First-principles data

formula, space group, system, theory, remark, result, lab value
ZnSe, R3m, -, MACE-MPA-0 (machine-learned potential), -, cell volume per atom 23.8 Å^3/atom, ZnSe (F-43m): volume = 22.76 Å³/atom (diffraction)
fredrikssonite (Mg2MnO2(BO3)), -, -, r2SCAN+U, -, ΔE_hull 0.0 meV per atom; mass density 3.78 g cm⁻³, "density = 3.8 g/cm³ (fredrikssonite, calculated from X-ray cell)"
MgCd2Hg2S5, R3m, pressure: 6 GPa, r²SCAN, -, cell volume per atom 23.1 Å^3/atom, -
C10H8N4I4, P-1, -, r2SCAN+rVV10, -, energy offset between the first and second valence bands 0.07 eV, -
BaAu2In2, Pnma, -, r²SCAN, -, mean Bader basin volume V_Bader of Ba 27.2 Å3; mean Bader basin volume V_Bader of Au 29.0 Å3; mean Bader basin volume V_Bader of In 23.0 Å3, -
HfSiS(001) [P4/nmm]/ZnF2(100) [P4_2/mnm] interface, -, -, r2SCAN+rVV10, -, shortest interfacial contact distance 2.13 angstrom; interfacial dipole energy 0.123 eV, -
rock-salt thorium monosulfide, -, -, r²SCAN, -, bulk modulus 124 GPa, bulk modulus = 145 GPa (high-pressure X-ray diffraction)
SrIrB, Cmce, -, r²SCAN, -, spectral reflectance R(λ) at 450 nm 45 %; spectral reflectance R(λ) at 550 nm 45 %; spectral reflectance R(λ) at 633 nm 44 %; spectral reflectance R(λ) at 650 nm 45 %, -
lithium borohydride monoammoniate (Li(NH3)BH4), Pnma, -, r2SCAN+rVV10, -, electron band mass 0.76 m_0, -
Tl2MnCl4(010), P2_1/m, -, r2SCAN+rVV10, -, surface formation energy 0.19 J/m2, -
LiAg4Cl7, Cm, -, r²SCAN, -, resistivity–mean free path product along the worst axis 771 ×10⁻¹⁶ Ω m²; spin polarization of the current -22 %, -
MgHg3Se4(100), P-43m, "top layer half a layer of Hg, then 2 Se", r2SCAN+rVV10, -, "surface relaxation Δz of the outer Hg atoms (relative to the slab center, outward positive) -1.33 angstrom", -
Zn3Te2Se, Cc, electrons, r2SCAN+SOC, -, Seebeck coefficient at 600 K and a carrier concentration of 1e+18 cm⁻³ -314 uV/K; Seebeck coefficient at 600 K and a carrier concentration of 1e+19 cm⁻³ -139 uV/K; Seebeck coefficient at 600 K and a carrier concentration of 1e+20 cm⁻³ -62 uV/K, -
CsRbAu2O2, Amm2, -, r2SCAN+rVV10, -, cell volume per atom 28.0 Å^3/atom, -
Ag2BiMnS4, Pmn2_1, -, r²SCAN, -, N_4d(EF) of Ag in states/(eV·Ag atom) 0.14; N_6s(EF) of Bi in states/(eV·Bi atom) 0.061; N_6p(EF) of Bi in states/(eV·Bi atom) 0.047; N_3d(EF) of Mn in states/(eV·Mn atom) 0.41; N_3p(EF) of S in states/(eV·S atom) 0.37, -
BaAuSnTe3, P2_1/m, -, r2SCAN+rVV10, -, DOS at EF with SOC 0.36 per eV per atom, -
palladium tetrafluoride (PdF4), Cmce, -, r2SCAN+rVV10, -, spectral reflectance R(λ) at 450 nm 17 %; spectral reflectance R(λ) at 550 nm 19 %; spectral reflectance R(λ) at 633 nm 16 %; spectral reflectance R(λ) at 650 nm 15 %, -
BaGe2As2, P4_2mc, "germanium-site vacancy (VGe), Wyckoff position 4e (0.16, 0.5, 0.61), at the chemical potential limit most favorable to the defect", r2SCAN+rVV10 with HSE06 band edges, -, formation energy (EF = Eg/2) 1.32 eV, -
Ag2F(01-11) [P-3m1]/CdSe(110) [F-43m] interface, -, -, r2SCAN+rVV10, this method failed a lab check: work of separation, ideal work of separation 0.891 J/m2, -
Ni2PtAl3, Cmmm, -, GGA-PBEsol, -, electronic density of states near the Fermi level (within about 0.2 eV) 0.389 states/eV per atom, -
Ag2CuSbSe4(100), I-42m, slab thickness = 11.5 Å, GGA-PBEsol, -, surface formation energy 0.46 J/m2, -
Ag2NiPdO4, P2/m, -, r2SCAN+U, -, total magnetic moment per atom 0.00 Bohr magnetons per atom, -
corundum-type indium(III) sulfide, -, mobile holes (h⁺), HSE06+SOC, -, Seebeck coefficient at 600 K and a carrier concentration of 1e+18 cm⁻³ 729 uV/K; Seebeck coefficient at 600 K and a carrier concentration of 1e+19 cm⁻³ 531 uV/K; Seebeck coefficient at 600 K and a carrier concentration of 1e+20 cm⁻³ 335 uV/K; Seebeck coefficient at 600 K and a carrier concentration of 1e+21 cm⁻³ 161 uV/K, -
MgMn2Sb2, P-3m1, -, r²SCAN, -, mass density 5.21 g cm⁻³; energy above the convex hull of competing phases 37 meV per atom; cohesive energy 2.92 eV atom⁻¹, -
GeCl2Br2, C2/c, pressure: 1.5 GPa, HSE06+D3, -, longest Cl–neighbour distance in the first coordination sphere 2.117 angstrom; relative volume change -17.92 %, -
Sr2CuO3, Immm, "P substituting for O (next to 2 Cu), 1 in 15", BLYP, doubtful: it includes the strain energy of another functional's geometry, ΔE_sub 5.37 eV, -
AgAlGeTe4, I-4, -, r2SCAN+rVV10 and r2SCAN, -, elastic constant C11 48.2 GPa; elastic constant C12 22.9 GPa; elastic constant C13 28.6 GPa; elastic constant C33 50.1 GPa; elastic constant C44 25.5 GPa; elastic constant C66 24.6 GPa, -
bismuth diselenide (BiSe2), C2/m, [010] axis strained uniaxially by -1.2%, GFN1-xTB (tight binding), -, cell volume per atom 23.5 Å^3/atom, -
Co5(TeO3)4Br2, C2/c, -, r2SCAN+U+rVV10, -, electron band mass 12.00 m_0, -
Fe3Ir2(101), I4/mmm, -, r²SCAN, -, surface formation energy 2.69 J/m2, -
PdAg3Au8, P-1, -, r²SCAN, -, resistivity–mean free path product along the worst axis 13.5 ×10⁻¹⁶ Ω m², -
Sr2Ca2SiGe, Imma, "(001) biaxial strain, ε = -3%", HSE, -, a-axis length 6.788 angstrom; unit-cell edge length b 6.787 angstrom; lattice parameter c 15.92 angstrom; mass density 3.225 g cm⁻³; avg. NN distance rNN 3.086 angstrom; shortest Ge–neighbor distance in the first coordination shell 3.046 angstrom, -